Measurements on K2S2O6 (P321) find a refractive index of 1.455 (trigonal). We ran r2SCAN shifted to the HSE06 gap on K2S2O6 in P321 and found that its static index of refraction (electronic only) is 1.55, its high-frequency relative permittivity is 2.40, its index of refraction n for 589 nm light is 1.56, its birefringence in the long-wavelength limit is 0.011, its 589 nm birefringence is 0.017 and its νd is 57.
When holes in rock-salt NaCl in Fm-3m is calculated with HSE06 with spin–orbit coupling, the maximum power factor per unit relaxation time (PF/τ) at 300 K is 14 ×10¹⁰ W/(m K² s), the maximum power factor per unit relaxation time (PF/τ) at 600 K is 42 ×10¹⁰ W/(m K² s) and the maximum power factor per unit relaxation time (PF/τ) at 900 K is 63 ×10¹⁰ W/(m K² s).
When TaN(10-10) [P-62m]/BaB2Se6(001) is calculated with r2SCAN+rVV10 (remark: this method failed a lab check: work of separation), the work of separation W_sep is 2.02 J m⁻².
We ran DFT (r2SCAN) on SrSc4Au5 in P4/mmm and found that its L* is 67, its CIELAB red-green coordinate a* is 11, its colour coordinate b* is 5 and its CIELAB chroma C* is 12.
Experiment gives PtAl (P213) a resistivity of 51 μΩ cm (cubic chiral B20 (FeSi type), single crystal, 300 K, electrical transport). When B20 PtAl is calculated with DFT (r2SCAN), the bulk resistivity at room temperature is 22.6 μΩ·cm.
We ran Boltzmann equation in PET-MAD, on a structure that the potential relaxed and DFT didn't, with Cd's mass set to 200.6 on MgCd4Te5 in I-4m2 (temperature: 300, mass of: Cd, mass: 200.6) and found that its wave-like tunneling fraction of κL at 300 K from the Boltzmann transport equation with a machine learning potential and one element's atomic mass altered is 2.24 %, its MLP-BTE ratio of four-phonon to total scattering for heat-conducting modes at T = 300 K, with the mass of one atomic species altered is 32.6 %, its phonon mean free path at 50% cumulative lattice thermal conductivity at 300 K (BTE, machine-learning potential, one element's mass changed) is 119.4 nm, its κL along a at 300 K (MLIP + BTE, one element's mass changed) is 3.03 W/(m K), its κph,b (300 K, BTE with an ML potential, modified mass for one atomic species) is 3.03 W/(m K) and its lattice thermal conductivity along the c axis at 300 K (BTE, machine-learning potential) with the atomic mass of one element changed is 2.70 W/(m K).
We ran DFT (r2SCAN) on TiCuZnIn in Pmmm and found that its modulus of the copper nuclear quadrupole coupling e²Qq/h is 10.2 MHz, its frequency of the uppermost Cu NQR line is 5.22 MHz, its principal EFG component Vzz at the Zn site is 3.50 ×10²¹ V/m², its η of the EFG at Zn is 0.44, its modulus of the zinc nuclear quadrupole coupling e²Qq/h is 10.3 MHz and its frequency of the uppermost Zn NQR line is 2.99 MHz.
When Sc6FeGe2 in P-62m is calculated with DFT (r2SCAN), the d ln M/d ln V is 1.15 and the B is 79.1 GPa.
We ran r2SCAN+U on V2NF3 in P4/mmm and found that its highest magnetic moment on any atom is 1.52 μ_B, its μ_0M_s is 0.00 T and its E(lowest non-FM order) − E(FM) is -101 meV per magnetic atom.
We ran r2SCAN+rVV10 on PbGa2NpCl8 in P2/m and found that its modulus of the Np atomic spin moment with SO coupling is 2.70 μ_B.
We ran DFT (r2SCAN) on La3NiGa3Ge2 in P-62m and found that its distance between the nearest nickel and gallium atoms is 2.69 Å, its distance between the nearest lanthanum and nickel atoms is 2.90 Å and its distance between the nearest gallium and germanium atoms is 2.95 Å.
When the (001) surface of La2SbN in P4/nmm (La termination above Sb) is calculated with r2SCAN+rVV10, the vacuum work function is 3.65 eV.
When PbLa2Bi9O2Se7 in Cm is calculated with DFT (r2SCAN), the theoretical density is 7.82 g/cm3, the decomposition energy (negative if stable) is 117 meV/atom, the cohesive energy is 3.52 eV atom⁻¹ and the density of states at the Fermi energy is 0.15 per eV per atom.
We ran r2SCAN+rVV10 on ZnGa2O4(100)/orthorhombic SrZrO3(010) and found that its work of separation W_sep is 2.01 J m⁻², its shortest interatomic distance across the interface is 1.89 Å and its interfacial dipole shift is 1.11 eV.
We ran DFT (r2SCAN) on Cu3BrF4 in C2/c and found that its site-resolved magnetic moment (Br) is 0.08 μ_B.
When PbBiO2Cl in Cmcm is calculated with DFT (r2SCAN), the vib. free energy (50 K) is 38 meV/atom, the vib. free energy (100 K) is 33 meV/atom, the vib. free energy (200 K) is 12 meV/atom, the vib. free energy (298 K) is -18 meV/atom, the vib. free energy (600 K) is -152 meV/atom and the vib. free energy (1000 K) is -387 meV/atom.